Simulation summary

| Formula | Symmetry | System | Method | Remark | Result | experimental value |
|---|---|---|---|---|---|---|
| 6R-TaSe$_2$ | - | two-dimensional (2D) nanosheet, 2L | PBE+D3(BJ) | - | cleavage energy 0.67 J/m2 | - |
| epsilon-TiH$_2$ | - | at a pressure of 6 GPa | DFT (PBEsol) | - | volume 6.7 Å³/atom | TiH2 (I4/mmm) at ambient pressure: volume 7.25 Å³/atom (diffraction) |
| MoSrS$_4$ | I4$_1$/a | - | DFT (PBEsol) | doubtful | mean electronic relative permittivity 7.586; long-wavelength refractive index (mean over directions) 2.754 | - |
| Ga$_2$RbCsS$_4$(100) surface | C2 | 17.7 Å thin film | DFT (PBE) | - | surface energy 0.16 J/m2 | - |